## W2GaLiO8 (space group No. 13)
r2SCAN meta-GGA results
field gradient Vzz (Li): -0.019 ×10²¹ V/m²
field gradient's asymmetry (Li): 0.38
quadrupole coupling size (Li): 0.018 MHz
highest NQR line (Li): 0.009 MHz
field gradient Vzz (Ga): -2.22 ×10²¹ V/m²
field gradient's asymmetry (Ga): 0.80

## cubic C(111) grown on rhombohedral Bi2Te3(0001)
r2SCAN+rVV10 results
shortest distance across: 2.53 Å

## BPS4 (space group I222), Al on B's site, in the growth that favours it most
r2SCAN+rVV10 with HSE06 band edges results
formation energy with Fermi level at valence band top (charge 0): 0.30 eV

## PdRuSrGe2 (space group No. 119)
r2SCAN meta-GGA results
states at the Fermi level: 0.29 per eV per atom

## a-BLaO3 on GaN
r2SCAN with hybrid band edges results
remark: a learned potential made the glass
hole barrier: 1.212 eV

## Pd9BaGe2 (space group No. 141)
r2SCAN meta-GGA results
mean Bader basin volume (Ba): 23.4 Å³
mean Bader basin volume (Pd): 17.1 Å³
mean Bader basin volume (Ge): 13.7 Å³

## MoO3 (space group No. 38)
an optimally tuned hybrid with spin-orbit coupling results
computed band gap: 3.02 eV
experiment: MoO3 (α, orthorhombic): band gap 3.0 eV (bulk, approximate value)

## NbO (space group Pm-3m), at 2.5 GPa
HSE03 results
computed band gap: 0.00 eV
experiment: NbO (Pm-3m) at ambient pressure: band gap 0 eV (a metal, no gap)

## Tl3TiSb3S8 (space group R-3m)
r2SCAN+rVV10 results
band centre from the valence band top (filled shells, Sb 5s): -8.27 eV
electrons per atom (filled shells, Sb 5p): 2.3
electrons per atom (filled shells, S 3p): 4.6
band centre from the valence band top (filled shells, S 3p): -3.07 eV

## orthorhombic Co2Si(100) grown on SiO2(001) (P4_12_12)
r2SCAN+rVV10 results
shortest distance across: 1.72 Å
interface dipole: -3.46 eV

## Al2ZnO4 spinel (space group No. 227)
HSE06 with spin-orbit coupling results
computed band gap: 5.98 eV

## AlMoO4 (space group Cmmm), at 300 K
r2SCAN+U results
median free path (heat carriers): 32 nm
median speed (heat carriers): 4.5 km/s
median lifetime (heat carriers): 5.9 ps

## TiCr2Co9 (space group P4/mmm)
MACE-MPA-0 (machine-learned potential) results
volume: 11.2 Å³ per atom

## CoHfScSi2 (space group No. 12)
r2SCAN meta-GGA results
elastic constant (C46): 1.9 GPa

## Hg2LaTe (space group No. 63), (131)-oriented surface
r2SCAN+rVV10 results
work function: 3.28 eV

## NbTiK2O6 (space group No. 225)
PET-OMAD-S (machine-learned potential) results
volume: 12.3 Å³ per atom

## Au2In3Sb2P3 (space group No. 8)
PBEsol+D3(BJ) results
remark: doubtful: it includes the strain energy of another functional's geometry
energy of mixing from In3Au2Sb5 and In3Au2P5 in the C2/m structure: 6.324 meV/atom

## Be2Ge2P3As (space group C2), B substituting for Be, 1 in 8
rSCAN results
remark: doubtful: it includes the strain energy of another functional's geometry
substitution energy: 1.63 eV

## InCu4Ho (space group No. 216)
r2SCAN meta-GGA results
shear modulus: 60.4 GPa
Young's modulus: 155 GPa
Poisson ratio: 0.28
density: 9.72 g/cm³
hydrostatic bulk modulus: 119 GPa
universal anisotropy index: 0.14

## Zn15Au2Ba2 (space group No. 166)
r2SCAN meta-GGA results
colour CIELAB (L*): 87
colour CIELAB (a*): -1
colour CIELAB (b*): 0.00
colour CIELAB (C*): 1

## GaTi5Si2 (space group No. 140), neutral Ti monovacancy (11-fold site), 32-atom host supercell
r2SCAN meta-GGA results
mean outward shift of the defect site's first shell of neighbours: -0.004 Å
largest shift of a host atom: 0.200 Å

## CdCu2CaBa2O6 (space group No. 123)
HSE06 hybrid DFT results
computed least direct gap: 1.91 eV

## PtCo2 (space group No. 164), (0001) plane strained biaxially by +2%
MACE-MPA-0 (machine-learned potential) results
energy relative to the unstrained cell: 14.18 meV/atom
mean in-plane stress, positive in tension: 8.278 GPa

## C2H8IN (space group C2/m), at 1.5 GPa
r2SCAN+D3(BJ) results
remark: doubtful
hole mass (harmonic mean over directions): 1.587 m_e